{"formula": "TiN (titanium(III) nitride)", "case": "-1% biaxial strain in the (111) plane", "experiment": "unstrained TiN (Fm-3m): volume 9.49 Å³/atom (diffraction)", "xc": "LDA", "volume [Å³/atom]": 9}
{"formula": "SrAgBi", "sg": "I41md", "case": "at 1 GPa", "experiment": "SrAgBi (P63/mmc) at ambient pressure: volume 29.10 Å³/atom (diffraction)", "xc": "MACE-MPA-0 (machine-learned potential)", "volume [Å³/atom]": 31}
{"formula": "MnPt5", "sg": "Cmmm", "xc": "r²SCAN+rVV10", "volume [Å³/atom]": 15}
{"formula": "InSbS3", "sg": "Pnma", "xc": "r²SCAN+rVV10", "volume [Å³/atom]": 24}
{"formula": "MnSnS4", "sg": "P2/m", "xc": "r²SCAN+rVV10", "volume [Å³/atom]": 21}
{"formula": "Ti5NbO12", "sg": "C2/m", "xc": "r²SCAN", "volume [Å³/atom]": 11}
{"formula": "ordered In0.5Al0.5BO3", "sg": "R-3", "xc": "r²SCAN", "volume [Å³/atom]": 9}
{"formula": "K2TlCdF5", "sg": "Immm", "xc": "r²SCAN", "volume [Å³/atom]": 19}